Crystal	Space group	Case	Theory	Remark	Result	measured
trigonal CdAs$_2$O$_6$ (cadmium metaarsenate)	P$\bar{3}$1m	under an applied pressure of 3 GPa	PET-OMat-S (machine-learned potential)	-	frequency of the lowest Γ-point optical mode (negative values denote imaginary frequencies) 134.1 cm⁻¹; orientation-averaged phonon thermal conductivity at 300 K 10.67 W/(m·K); lattice thermal conductivity perpendicular to the c axis at 300 K 13.09 W/(m·K); c-axis phonon thermal conductivity κ$_{ph}$ at T = 300 K 5.825 W/(m·K); lattice thermal conductivity (κ$_{xx}$ + κ$_{yy}$ + κ$_{zz}$)/3 at 300 K with one isotope per element 10.81 W/(m·K)	-
AlB2-type zirconium boride	-	under biaxial strain of -2.4% in the (11$\bar{2}$0) plane	PBE	-	average volume per atom 10 Å³/atom	unstrained ZrB2 (P6/mmm): volume 10.18 Å³/atom (diffraction)
tetragonal K-Pt-In compound KPt$_2$In	I$\bar{4}$2d	-	r2SCAN	-	ρ 10.00 g/cm^3; decomposition energy (negative if stable) 534 meV atom⁻¹; cohesive energy E$_c$ 3.57 eV per atom; DOS(E$_F$) 0.33 per eV per atom	-
benitoite-type BaTiGe$_3$O$_9$	-	-	r2SCAN	-	E$_{form}$ -2.4 eV per atom	-
hexagonal Ba$_3$FeN$_3$ (barium iron nitride)	P6$_3$/m	-	r2SCAN+rVV10	-	ρ 5.50 g/cm^3; decomposition energy (negative if stable) -59 meV atom⁻¹; cohesive energy E$_c$ 4.51 eV per atom	-
Hg2AlPSe2	Cc	-	HSE06	-	E$_{form}$ -0.5 eV per atom	-
K2S2O7	C2	-	r2SCAN	-	average volume per atom 17 Å³/atom	K2S2O7 (C2/c): volume 14.95 Å³/atom (diffraction)
rhombohedral B$_2$AsSb	R3m	-	PET-OMat-S (machine-learned potential)	-	orientation-averaged phonon thermal conductivity at 300 K 252.1 W/(m·K); lattice thermal conductivity perpendicular to the c axis at 300 K 291.5 W/(m·K); c-axis phonon thermal conductivity κ$_{ph}$ at T = 300 K 173.4 W/(m·K); lattice thermal conductivity (κ$_{xx}$ + κ$_{yy}$ + κ$_{zz}$)/3 at 300 K with one isotope per element 312.3 W/(m·K)	-
trigonal Lu$_2$S (lutetium sulfide)	P$\bar{3}$m1	-	PBEsol with the coupling to phonons	-	electronic specific heat coefficient γ 8.16 mJ/(mol K²)	-
tetragonal Ti-Ta-Ru compound TiTaRu$_2$	P4/mmm	-	PBEsol	-	frequency of the lowest Γ-point optical mode (negative values denote imaginary frequencies) 131.1 cm⁻¹	-
Zn2SeCl2	P-4m2	-	G0W0@r2SCAN (with r2SCAN's spin-orbit coupling added)	-	theoretical lowest direct G₀W₀ quasiparticle gap including SOC 3.89 eV; theoretical energy difference between the lowest direct and fundamental quasiparticle gaps (G₀W₀ including spin–orbit coupling) 0.00 eV	-
Li2Ni12P7	P-6	-	r2SCAN	-	width of the hyperbolic energy window 0.00 eV; C* value in CIELAB colour space 8; L* value 78; CIELAB a* -3; CIE 1976 colour parameter b* 8; lowest principal plasma energy 2.31 eV	-
ScYAlN3	P3m1	-	PW91	-	theoretical bandgap energy 0.4 eV	-
tetragonal InAl$_2$N$_2$As	I$\bar{4}$m2	-	PET-OMat-S (machine-learned potential)	-	frequency of the lowest Γ-point optical mode (negative values denote imaginary frequencies) 122.7 cm⁻¹	-
BeIn2O4	Fd-3m	-	PBE	-	ρ 6.24 g/cm^3; decomposition energy (negative if stable) 275 meV atom⁻¹; cohesive energy E$_c$ 4.60 eV per atom	-
cubic lutetium dihydride	-	under biaxial strain of +0.75% in the (001) plane	vdW-DF-cx	-	frequency of the lowest Γ-point optical mode (negative values denote imaginary frequencies) 995.3 cm⁻¹	-
orthorhombic Ba-Ni-Sn compound BaNi$_2$Sn$_2$	Cmcm	-	r2SCAN	-	ρ 6.99 g/cm^3; decomposition energy (negative if stable) 36 meV atom⁻¹; cohesive energy E$_c$ 3.98 eV per atom; DOS(E$_F$) 0.45 per eV per atom	-
monoclinic Na$_3$CuMn$_2$Te$_4$ (sodium copper manganese telluride)	Cm	-	r2SCAN	-	ρ 4.43 g/cm^3; cohesive energy E$_c$ 3.01 eV per atom	-
tetragonal Li$_5$PSe	P4/mmm	-	r2SCAN	-	ρ 2.26 g/cm^3; decomposition energy (negative if stable) 57 meV atom⁻¹; cohesive energy E$_c$ 2.99 eV per atom	-
cubic ordered ScSe$_{0.75}$S$_{0.25}$	Pm$\bar{3}$m	-	PET-OMAD-S (machine-learned potential)	-	E$_{form}$ -1.8 eV per atom	-
hexagonal Lu-Ir-Be compound LuIr$_3$Be$_2$	P6/mmm	-	r2SCAN	-	E$_{form}$ -0.7 eV per atom	-
cubic Sc-Ag-Rh compound Sc$_4$AgRh$_3$	Im$\bar{3}$m	-	PBEsol	-	ρ 7.323 g/cm^3; mean distance to the closest neighbouring atom 2.800 angstrom; lattice parameter a 6.467 angstrom; average bond length from Rh to its 8 closest atoms 2.800 angstrom; average bond length from Ag to its 8 closest atoms 2.800 angstrom	-
CaLaMg2	P4/mmm	-	r2SCAN	the magnetic order is undecided	total magnetic moment per atom 0.1 μ_B/atom	-
orthorhombic AgBiSBr$_2$	Cmcm	-	optB86b-vdW	-	ρ 6.52 g/cm^3	-